Computed values

compound & symmetry & observed & method & result \\
\hline
ScMgAu2Al2 & P-3m1 & - & r2SCAN & elastic modulus c11 218 GPa; elastic modulus c12 84.8 GPa; elastic modulus c13 49.8 GPa; elastic modulus c33 117 GPa; elastic modulus c44 31.8 GPa; elastic modulus c14 -6.7 GPa \\
CsRbH2Br4 & I422 & - & PBEsol & ΔHf -1.18 eV per atom \\
K2Ni2Se5 & C2/c & - & r2SCAN+rVV10 & magnetic moment 0.00 μB/atom \\
Sb2Te2Se & Immm & Sb2Te2Se (R-3m): volume 30.32 Å³/atom (302 K, diffraction) & MACE-MPA-0 (machine-learned potential) & cell volume per atom 32.3 Å3/atom \\